Computed values

Calculations on WMo2Cr in P4mm with r2SCAN meta-GGA yield an ε_2^inter(3 eV) of 23 and an ε_2^inter(5 eV) of 19.
Calculations on Tl2Cu2UTe4 in C2/m with r2SCAN+rVV10 yield a volume per atom of 29 Å³ per atom.
Calculations on GeSi7 in Cm (-1.6% biaxial strain in the (001) plane) with GFN1-xTB (tight binding) yield an elastic strain energy of 5.447 meV atom⁻¹ and a ⟨σ_∥⟩ (tension positive) of -2.483 GPa.
Calculations on LaMnTiSn2 in I-4m2 with DFT-LDA (remark: doubtful) yield a D(E) averaged from about 0.2 eV below to about 0.2 eV above E_F of 0.745 states/eV per atom, a near-E_F spin polarization of -27.76 %, a second-order elastic constant C11 of 99.18 GPa, a second-order elastic constant C12 of 69.75 GPa, a second-order elastic constant C13 of 69.00 GPa and a second-order elastic constant C33 of 143.2 GPa.
With r2SCAN meta-GGA, we obtain for Y4Ni3Sn in Pmm2 an ε_1 at 633 nm of -3.5 and an optical dielectric constant (imaginary part, 633 nm) of 18.
Calculations on K14Ni8Sn9O32 in P1 with r2SCAN+U yield a net magnetic moment μ of 0.0 μB per atom.
Calculations on MgPb2Sn2S5 in R3m with revTPSS (remark: doubtful: it includes the strain energy of another functional's geometry) yield a formation enthalpy of -0.7 eV per atom.
Calculations on La2Pd2Pb in P4/mbm with r2SCAN meta-GGA yield a bare Drude plasma energy of 3.59 eV, a minimum unscreened plasma energy over polarizations of 3.24 eV, an energy of the lowest plasmon mode of 9.04 eV, a fraction of incident sunlight absorbed by an opaque specimen of 45 %, a luminous transmittance of a 10 nm thick film of 34 % and a width of the energy range where the principal components of Re ε differ in sign of 0.00 eV.
Calculations on Cs3KI4 in Cmmm with r2SCAN+rVV10 yield a formation enthalpy of -1.7 eV per atom.
Calculations on Sc6As3P2Te in C2/m with r2SCAN meta-GGA yield a CIELAB lightness of 69, a CIELAB a* of 0.00, a CIELAB b* of 0.00 and a C* value in CIELAB color space of 0.00.
Calculations on ordered Mg0.2Zn0.8Se0.6Te0.4 in R3m ((0001)-plane biaxial strain: +1%) with DFT (PBEsol) (remark: without LO-TO splitting) yield a top zone-centre optical mode of 305 cm^-1.
Measurements on RbSb (P212121) find a = 7.315, b = 7.197, c = 12.815 Å (on the paper's own axes). Calculations on RbSb in P212121 with r2SCAN+D4 yield an a-axis lattice constant of 7.225 Å, a b-axis length of 7.351 Å and a unit-cell edge length c of 12.845 Å.
Calculations on InSi2P in Pca21 with r2SCAN+rVV10 yield a static dielectric constant κ of 13.
Calculations on SrS2 in I4/mcm with the RPA on formation and cohesion (on r2SCAN's orbitals) yield a RPA cohesive energy of 4.00 eV per atom and a formation energy in the random phase approximation of -1.66 eV per atom.
Calculations on Sr4Zn in I4/m with r2SCAN meta-GGA yield an atomisation energy per atom of 1.78 eV per atom and a mass per unit volume of 3.09 g/cm^3.
With HSE06 hybrid DFT, we obtain for SrCaZnAs2 in Cmc21 ((100)-plane biaxial strain: +0.8%) a volume per atom of 26 Å³ per atom.